Simulation summary

crystal, space group, system, method, volume [Å³/atom], experiment
PtAg, R-3m, -, MS1, 15.6, -
Ba2Zn2Sb2O, P63/mmc, -, PBEsol, 25.5, -
Ca3Ag2Zn, Cmmm, -, PBEsol, 23.9, -
KBeGaCl4, P21/m, -, r2SCAN+rVV10, 24.6, -
IrSi3P3, P21, -, r²SCAN, 16.7, -
NbMoSi4, C2/m, at 1.5 GPa, r²SCAN, 13.9, -
Sc3RuGa2AlGe2, Amm2, -, r²SCAN, 17.4, -
cadmium(II) selenide, Cmc21, -, Stillinger-Weber (force field), 27.7, CdSe (P63mc): volume = 28.05 Å³/atom (diffraction)
SrCoN, Cmcm, -, r²SCAN, 18.7, -
Rb2AgAs, Cmcm, -, r2SCAN+rVV10, 32.2, -
Sc2V4Ge3C3, C2/c, -, r²SCAN, 13.0, -
Zr2Ni2Zn, P4/mbm, -, r²SCAN, 16.0, -